{"formula": "rock-salt HgO", "sg": "Fm-3m, #225", "case": "at 12 GPa", "xc": "MS1", "volume [Å³/atom]": 13.5, "experiment": "HgO (Imm2) at ambient pressure: volume = 16.13 Å³/atom (diffraction)"}
{"formula": "Sn13C", "sg": "I-4m2", "case": "at 2 GPa", "xc": "PET-MAD-S 1.6 (machine-learned potential)", "volume [Å³/atom]": 30.8}